WC run on zinc telluride, pressure: 1.5 GPa finished: CBM effective mass = 0.09 m₀ [experimental value: ZnTe (F-43m) at ambient pressure: electron mass = 0.13 m_e]
r²SCAN run on NiCu3Be4 intermetallic in Im-3m finished: atomic volume = 9.3 Å³ per atom